- Br8RaTl2 [C2/m]: HSE06 hybrid DFT calculated energy band gap 2.43 eV
- ordered La3AsSe1.5S0.5 [C2]: GGA-PBEsol calculated energy band gap 0.00 eV
- AgAuRh8 [P2/m]: GGA-PBEsol calculated energy band gap 0.00 eV
- AlCuGaY [Cmc2_1]: AM05 calculated energy band gap 0.00 eV
- Mg3Pd4Ga [I4/mmm]: r2SCAN meta-GGA calculated energy band gap 0.00 eV
- Na7PaS6 [R3]: HSE06 hybrid DFT calculated energy band gap 3.35 eV
- Mn3TaTi2(110) surface [P4/mmm], 8.4 Å thick film: N12 calculated energy band gap 0.00 eV
- Dion–Jacobson perovskite Nb3O10RbSr2: HSE06 hybrid DFT calculated energy band gap 2.91 eV
- Al3La2Pd2 [C2/m]: r2SCAN meta-GGA calculated energy band gap 0.00 eV
- CaGa2Si2 [P6_3/mmc], at the lattice parameters of CaAl2Si2: HSE06 hybrid DFT calculated energy band gap 0.00 eV
- Ge2SiAs3 [C2/m]: HSE06 hybrid DFT calculated energy band gap 1.04 eV
- C4H2O3 [P2_12_12_1]: r2SCAN+rVV10 calculated energy band gap 3.03 eV
- zinc blende BeS [F-43m]: RS-DDH calculated energy band gap 4.36 eV; vs expt.: band gap 5.5 eV
- CaGe3Ir [I4mm]: DFT-LDA calculated energy band gap 0.00 eV
- Y6Ir2Te3Se [C2/m]: HSE06 hybrid DFT calculated energy band gap 0.00 eV
- Bi3InSe6 [Cmc2_1]: HSE06 hybrid DFT calculated energy band gap 1.52 eV; vs expt.: Bi1.5In0.5Se3 (alloy, R-3m): band gap 0.6 eV (film, optical)